First-principles data

Formula & Space group & Method & V/N [Å^3/atom] & expt. \\
\hline
C54 titanium disilicide & - & rev-vdW-DF2 & 14.1 & volume = 14.14 Å³/atom (diffraction) \\
Sc$_{2}$CS & R$\bar{3}$m & r²SCAN+rVV10 & 15.1 & - \\